| Compound | Symmetry | Case | lab value | Method | Remark | Result |
|---|---|---|---|---|---|---|
| PbCuTm | P63mc, no. 186 | - | - | r²SCAN | - | interband ε2 (0.5 eV) 2.8; interband ε2 (0.75 eV) 3.7; interband ε2 (1 eV) 18; interband ε2 (1.25 eV) 18; interband ε2 (1.5 eV) 15; interband ε2 (2 eV) 36 |
| Ga4Al4Te3SeS4 | P3m1 | -3% uniaxial strain along [11-20] | - | HSE06+D3 | - | theoretical band gap 1.34 eV |
| Zn2Ru4FeGe | P4/mmm, no. 123 | - | - | r²SCAN | - | electrons per atom (filled shells, Fe 3d) 6.5; band centre from the Fermi level (filled shells, Fe 3d) -3.35 eV; electrons per atom (filled shells, Ru 4d) 7.6; band centre from the Fermi level (filled shells, Ru 4d) -2.30 eV; electrons per atom (filled shells, Zn 3d) 9.9; band centre from the Fermi level (filled shells, Zn 3d) -7.14 eV |
| hcp Zn | P63/mmc | - | C66 = 67 GPa (hcp, single crystal, from (c11-c12)/2) | vdW-DF3-opt2 | - | elastic constant C66 69.4 GPa |
| WTiHfGe6 | P2, no. 3 | Ti(W)^{×}, 36-atom cell, from the pure elements | - | PBEsol | - | defect formation energy -1.49 eV |
| PdCaF6(01-12) slab | R-3, no. 148 | F-terminated, with 2 F beneath | - | r²SCAN | - | filled surface states above valence top 0.31 eV; tensile surface stress averaged over directions 0.3 N/m |
| titanium aluminide on InGaP2(110) | - | - | - | r²SCAN with HSE06 band edges | this method failed a lab check: a barrier's change between two contacts on one III–V crystal; this method failed a lab check: a barrier's change between two nitrides or other such compounds on Si or Ge | electron barrier 0.50 eV; hole barrier 1.24 eV |
| In4PtPdY2 | Amm2, no. 38 | - | - | r²SCAN | - | states at Fermi level with spin-orbit coupling 0.38 per eV per atom |
| Zn4Hf | Imma, no. 74 | - | - | r²SCAN | - | mean Bader basin volume (Hf) 15.0 Å³; mean Bader basin volume (Zn) 15.7 Å³ |
| MgHfIn2 | P4/mmm | - | - | r²SCAN | - | states at the Fermi level 0.44 per eV per atom |
| Zn4Ca3Ge4 | Immm, no. 71 | - | - | r²SCAN | - | shear modulus 43.1 GPa; Young's modulus 105 GPa; Poisson ratio 0.22; density 4.98 g/cm³; hydrostatic bulk modulus 61.9 GPa; universal anisotropy index 0.42 |
| Mn3TcPo4 | Pban, no. 50 | - | - | r²SCAN+rVV10 | - | shear modulus 13 GPa; Young's modulus 32 GPa |
| ZnNaP | P4/nmm, no. 129 | H(i), in the growth that favours it most | - | r²SCAN with HSE06 band edges | - | formation energy with Fermi level in mid gap 1.91 eV |
| monoclinic ZrO2 | P21/c, no. 14 | Ta(Zr)–V(Zr) center | - | r²SCAN | the host may rearrange around Ta_Zr–v_Zr(+1); the host may rearrange around Ta_Zr–v_Zr(0) | transition level above valence band (+1/0) 0.95 eV |
| AlTiHf | P63/mmc, no. 194 | - | - | r²SCAN | - | wavelength (dip in reflectance) 420 nm; reflectance (dip in reflectance) 48 % |
| Sn4In4Ba3 | Immm, no. 71 | - | - | r²SCAN | elastically unstable | elastic constant (C11) 59.6 GPa; elastic constant (C12) 31.2 GPa; elastic constant (C13) 24.1 GPa; elastic constant (C22) 51.2 GPa; elastic constant (C23) 23.6 GPa; elastic constant (C33) 60.4 GPa |
| Ti3BO | Cmcm | - | - | r²SCAN | - | plasma frequency 3.06 eV; rms Fermi velocity 2.60 ×10⁵ m/s; resistivity times mean free path 14.7 ×10⁻¹⁶ Ω m²; lowest plasma frequency 2.76 eV; highest plasma frequency 3.48 eV; resistivity times mean free path along best axis 11.2 ×10⁻¹⁶ Ω m² |
| Cu3Au | I4/mmm | - | Cu3Au (Pm-3m): formation enthalpy = -29 kJ/mol (320 K) | r²SCAN | - | energy of formation -0.04 eV per atom |
| hexagonal FeGe | P6/mmm | (10-10) surface, ending in FeGe over Ge and, on the other side, ending in Ge over 2 Fe | - | r²SCAN | - | mean surface energy 1.30 J/m²; mean tensile surface stress averaged over directions 0.8 N/m |
| Pb3AgZr5 | P63/mcm, no. 193 | - | - | r²SCAN | - | shear modulus 51.8 GPa; Young's modulus 134 GPa; Poisson ratio 0.29; density 9.75 g/cm³; hydrostatic bulk modulus 108 GPa; universal anisotropy index 0.27 |
| CuY2RbS4 | Cmcm, no. 63 | at 300 K | - | r²SCAN | - | frequency below which heat is carried (50%) 47 cm-1; frequency below which heat is carried (90%) 107 cm-1 |
| CrCu4Te3Se | Cm, no. 8 | - | - | MACE-MPA-0 (machine-learned potential) | without LO-TO splitting | top optical phonon 235 cm⁻¹ |
| In2Mg2BaN4 | P-3m1, no. 164 | - | - | r²SCAN | - | volume 15.4 Å³ per atom |
| K2NaMnO4 | Fddd | - | - | r²SCAN+U | - | largest spin moment within a sphere 1.54 μB; mean spin splitting in the top 1 eV of filled states 0.018 eV; mean spin splitting in the bottom 1 eV of empty states 0.017 eV; best other order less best altermagnet 0.1 meV per magnetic atom |